MgCd3Se4 (P-43m, cubic) was studied in DFT-r2SCAN, where its linear CTE α_avg (300 K) equals 4.589 ppm/°C, its heat-capacity-weighted average of the mode Grüneisen parameters at 300 K equals 0.507, its Cp at 300 K equals 190.72 J/(mol K) and its entropy S at T = 298.15 K equals 321.44 J/(mol K).
When BN (F-43m) is measured, the linear thermal expansion coefficient is 1.2 10⁻⁶/K (zinc blende, 300 K) and the heat capacity is 16.28 J/(mol K) (cubic (zincblende), 300 K). When BN (phase not stated) is measured, the standard entropy is 14.8 J/(mol K) (298 K). Within PET-OMAD-S (machine-learned potential), c-BN is found to have a linear CTE α_avg (300 K) of 1.801 ppm/°C, a heat-capacity-weighted average of the mode Grüneisen parameters at 300 K of 0.814, a Cp at 300 K of 17.076 J/(mol K) and an entropy S at T = 298.15 K of 7.190 J/(mol K).
ZrSnPt6 (Fm-3m, cubic) was studied in DFT-PBEsol, where its linear CTE α_avg (300 K) equals 9.815 ppm/°C, its heat-capacity-weighted average of the mode Grüneisen parameters at 300 K equals 2.809, its Cp at 300 K equals 199.52 J/(mol K) and its entropy S at T = 298.15 K equals 325.60 J/(mol K).
When CuAlO2 (R-3m) is measured, the linear thermal expansion coefficient is 11 10⁻⁶/K (delafossite, along a) and the standard entropy is 16 cal/(mol K) (298 K). Within DFT-r2SCAN, delafossite CuAlO2 (R-3m) is found to have a linear CTE α_avg (300 K) of 5.961 ppm/°C, a heat-capacity-weighted average of the mode Grüneisen parameters at 300 K of 1.112, a Cp at 300 K of 70.28 J/(mol K) and an entropy S at T = 298.15 K of 63.72 J/(mol K).
Within PET-OMAD-S (machine-learned potential), SrRu2P2 (I4/mmm) is found to have a linear CTE α_avg (300 K) of 9.996 ppm/°C, a heat-capacity-weighted average of the mode Grüneisen parameters at 300 K of 1.040, a Cp at 300 K of 111.80 J/(mol K) and an entropy S at T = 298.15 K of 139.40 J/(mol K).
When LaSe (Fm-3m) is measured, the heat capacity is 11.757 cal/(mol K) (298 K) and the standard entropy is 19.4 cal/(mol K) (298 K). rock-salt LaSe was studied in PET-OMAD-S (machine-learned potential), where its linear CTE α_avg (300 K) equals 6.950 ppm/°C, its heat-capacity-weighted average of the mode Grüneisen parameters at 300 K equals 1.208, its Cp at 300 K equals 48.84 J/(mol K) and its entropy S at T = 298.15 K equals 85.50 J/(mol K).
Within PET-OMAD-S (machine-learned potential), TiGa3N4 (Pm-3m) is found to have a linear CTE α_avg (300 K) of 12.68 ppm/°C, a heat-capacity-weighted average of the mode Grüneisen parameters at 300 K of 2.674, a Cp at 300 K of 163.28 J/(mol K) and an entropy S at T = 298.15 K of 149.44 J/(mol K).
Within PET-OMAD-S (machine-learned potential), NbS (P-6m2) is found to have a linear CTE α_avg (300 K) of 8.680 ppm/°C, a heat-capacity-weighted average of the mode Grüneisen parameters at 300 K of 1.821, a Cp at 300 K of 44.90 J/(mol K) and an entropy S at T = 298.15 K of 51.60 J/(mol K).
Sc2Pt2BiSb (P-4m2, tetragonal) was studied in DFT-r2SCAN, where its linear CTE α_avg (300 K) equals 9.076 ppm/°C, its heat-capacity-weighted average of the mode Grüneisen parameters at 300 K equals 1.779, its Cp at 300 K equals 144.54 J/(mol K) and its entropy S at T = 298.15 K equals 218.52 J/(mol K).
As measured, AgBr (Fm-3m) has a linear thermal expansion coefficient of 34.1 10⁻⁶/K (295 K, compiled room-temperature measurements), a Grüneisen parameter of 2.05 (298 K), a heat capacity of 52.38 J/(mol K) (cubic) and a standard entropy of 107 J/(mol K) (cubic, 298 K). rock-salt AgBr was studied in PET-OMAD-S (machine-learned potential), where its linear CTE α_avg (300 K) equals 27.19 ppm/°C, its heat-capacity-weighted average of the mode Grüneisen parameters at 300 K equals 2.302, its Cp at 300 K equals 52.00 J/(mol K) and its entropy S at T = 298.15 K equals 105.78 J/(mol K).
Within DFT-PBEsol, MoWNi8 (P4/m, tetragonal) is found to have a linear CTE α_avg (300 K) of 8.668 ppm/°C, a heat-capacity-weighted average of the mode Grüneisen parameters at 300 K of 1.920, a Cp at 300 K of 239.9 J/(mol K) and an entropy S at T = 298.15 K of 283.0 J/(mol K).
Cd3SnSe4 (Pm-3m, cubic) was studied in DFT-PBEsol, where its linear CTE α_avg (300 K) equals 19.23 ppm/°C, its heat-capacity-weighted average of the mode Grüneisen parameters at 300 K equals 2.235, its Cp at 300 K equals 203.84 J/(mol K) and its entropy S at T = 298.15 K equals 357.12 J/(mol K).
Within DFT-r2SCAN, chalcopyrite MgGeP2 is found to have a linear CTE α_avg (300 K) of 4.097 ppm/°C, a heat-capacity-weighted average of the mode Grüneisen parameters at 300 K of 0.539, a Cp at 300 K of 86.76 J/(mol K) and an entropy S at T = 298.15 K of 100.52 J/(mol K).
As measured, TiB2 (P6/mmm) has a linear thermal expansion coefficient of 8.1 10⁻⁶/K (298 to 1573 K), a heat capacity of 44.15 J/(mol K) (298.15 K) and a standard entropy of 28.5 J/(mol K) (298.15 K). Within PET-OMAD-S (machine-learned potential), AlB2-type TiB2 is found to have a linear CTE α_avg (300 K) of 5.488 ppm/°C, a heat-capacity-weighted average of the mode Grüneisen parameters at 300 K of 1.350, a Cp at 300 K of 44.46 J/(mol K) and an entropy S at T = 298.15 K of 28.053 J/(mol K).
Al2H5F (C2, monoclinic) was studied in PET-OMAD-S (machine-learned potential), where its linear CTE α_avg (300 K) equals 9.449 ppm/°C, its heat-capacity-weighted average of the mode Grüneisen parameters at 300 K equals 0.394, its Cp at 300 K equals 92.40 J/(mol K) and its entropy S at T = 298.15 K equals 75.352 J/(mol K).
Within DFT-PBEsol, NaInSi (P4/nmm, tetragonal) is found to have a linear CTE α_avg (300 K) of 23.77 ppm/°C, a linear thermal expansivity normal to the c-axis at 300 K of 23.38 ppm/°C, a linear expansion coefficient α∥c at 300 K of 24.56 ppm/°C, a heat-capacity-weighted average of the mode Grüneisen parameters at 300 K of 1.514, a Cp at 300 K of 74.37 J/(mol K) and an entropy S at T = 298.15 K of 116.10 J/(mol K).
In the lab, LaVO4 (P21/c) shows a linear thermal expansion coefficient of 9.74 10⁻⁶/K (303 to 1173 K, high-temperature powder XRD). tetragonal LaVO4 was studied in DFT-PBEsol, where its linear CTE α_avg (300 K) equals 3.347 ppm/°C, its heat-capacity-weighted average of the mode Grüneisen parameters at 300 K equals 0.534, its Cp at 300 K equals 114.00 J/(mol K) and its entropy S at T = 298.15 K equals 127.50 J/(mol K).
When GaP (F-43m) is measured, the Grüneisen parameter is 0.76 (high-temperature value, thermal expansion) and the heat capacity is 44.4 J/(mol K) (298 K). When GaP (cubic, F-43m) is measured, the linear thermal expansion coefficient is 4.7 10⁻⁶/K (single crystal, 300 K). When GaP (zincblende, F-43m) is measured, the standard entropy is 54.89 J/(mol K) (298 K). Within DFT-r2SCAN, GaP (P4_2/mnm, tetragonal) is found to have a linear CTE α_avg (300 K) of 4.658 ppm/°C, a heat-capacity-weighted average of the mode Grüneisen parameters at 300 K of 0.655, a Cp at 300 K of 43.76 J/(mol K) and an entropy S at T = 298.15 K of 52.38 J/(mol K).
B2 ScZn (Pm-3m, cubic) was studied in PET-OMAD-S (machine-learned potential), where its linear CTE α_avg (300 K) equals 13.37 ppm/°C, its heat-capacity-weighted average of the mode Grüneisen parameters at 300 K equals 1.367, its Cp at 300 K equals 48.30 J/(mol K) and its entropy S at T = 298.15 K equals 70.74 J/(mol K).
Measurements on AlN (P63mc) find a linear thermal expansion coefficient of 4.6 10⁻⁶/K (ceramic, 98% AlN) and a standard entropy of 20.2 J/(mol K) (single crystal, 298 K). Measurements on AlN (wurtzite, P63mc) find a heat capacity of 30.6 J/(mol K) (300 K). Within DFT-PBEsol, AlN (F-43m, cubic) is found to have a linear CTE α_avg (300 K) of 3.089 ppm/°C, a heat-capacity-weighted average of the mode Grüneisen parameters at 300 K of 0.776, a Cp at 300 K of 30.58 J/(mol K) and an entropy S at T = 298.15 K of 20.58 J/(mol K).
Within DFT-PBEsol, SrTl (Pm-3m, cubic) is found to have a linear CTE α_avg (300 K) of 21.06 ppm/°C, a heat-capacity-weighted average of the mode Grüneisen parameters at 300 K of 1.481, a Cp at 300 K of 51.48 J/(mol K) and an entropy S at T = 298.15 K of 109.74 J/(mol K).
Within DFT-PBEsol, Mg4PtAu3Sb4 (P-43m, cubic) is found to have a linear CTE α_avg (300 K) of 12.86 ppm/°C, a heat-capacity-weighted average of the mode Grüneisen parameters at 300 K of 1.828, a Cp at 300 K of 293.3 J/(mol K) and an entropy S at T = 298.15 K of 454.7 J/(mol K).
CsCl-type ScAg was studied in DFT-PBEsol, where its linear CTE α_avg (300 K) equals 13.35 ppm/°C, its heat-capacity-weighted average of the mode Grüneisen parameters at 300 K equals 1.738, its Cp at 300 K equals 50.38 J/(mol K) and its entropy S at T = 298.15 K equals 84.42 J/(mol K).
Within PET-OMAD-S (machine-learned potential), CdCN2 (C2/m, monoclinic) is found to have a linear CTE α_avg (300 K) of 9.428 ppm/°C, a heat-capacity-weighted average of the mode Grüneisen parameters at 300 K of 1.078, a Cp at 300 K of 71.28 J/(mol K) and an entropy S at T = 298.15 K of 86.72 J/(mol K).